Computed values

compound  symmetry  lab value  method  theoretical electronic band gap [eV]
Mn3WN4  Pmn2_1  -  HSE06  2.84
PbSnTe2  P4/mmm  -  HSE06  0.28
KCuZrS3  Cmcm  optical gap 1.4 eV (at an unstated temperature, by diffuse reflectance, on a powder)  an optimally tuned hybrid with spin-orbit coupling  1.81
CaAgPO4  Cmcm  -  r2SCAN  2.54